According to r²SCAN, Ge₂As₂S₇ (No. 43) has a low-frequency dielectric constant of 5.0.

At the r²SCAN level, post-perovskite MgGeO₃ (biaxially strained by +1% in the (010) plane) shows a low-frequency dielectric constant of 24.6. Experiment gives unstrained MgGeO3 (Pbca) a static permittivity of 6.8 (polycrystal, microwave dielectric measurement).

According to r²SCAN+U, with HSE06's ε∞, Ni₂Mn₃O₈ (No. 12) has a low-frequency dielectric constant of 12.4.

According to PBEsol, Zn₃SeTe₂ (No. 44) (remark: doubtful) has a low-frequency dielectric constant of 11.3.

According to r²SCAN, Ba2MgF6 (I4/mmm) has a low-frequency dielectric constant of 12.5.

According to PBEsol, CdAlAsSe (No. 160) (remark: doubtful) has a low-frequency dielectric constant of 11.5.

At the r²SCAN level, CsRbCaH4 (I4mm) shows a low-frequency dielectric constant of 8.4.

At the r²SCAN, with HSE06's ε∞ level, Li₂VHO₂ (No. 164) shows a low-frequency dielectric constant of 13.2.

At the r²SCAN and r²SCAN+rVV10 level, Rb₃BP₂ (No. 15) shows a low-frequency dielectric constant of 7.8.

According to r²SCAN, Li2ZrF6 (C2/c) has a low-frequency dielectric constant of 10.7.

According to HSEsol, ordered Cd₀.₇₅Zn₀.₂₅Se (No. 215) has a low-frequency dielectric constant of 9.3.

According to r²SCAN and r²SCAN+rVV10, Ge₂SiSe₆ (No. 15) has a low-frequency dielectric constant of 9.7.

According to PBEsol, corundum-type In₂O₃ (No. 167) (biaxially strained by -0.75% in the (11-20) plane) (remark: doubtful) has a low-frequency dielectric constant of 13.0.

At the r²SCAN+U and HSE06 level, FeScIn₂O₆ (No. 146) shows a low-frequency dielectric constant of 16.3.

At the r²SCAN+D3(BJ) level, Al₃ScO₆ (No. 148) shows a low-frequency dielectric constant of 38.7.

At the r²SCAN and r²SCAN+rVV10 level, ZnIn2Te4 (P-42m) shows a low-frequency dielectric constant of 11.9.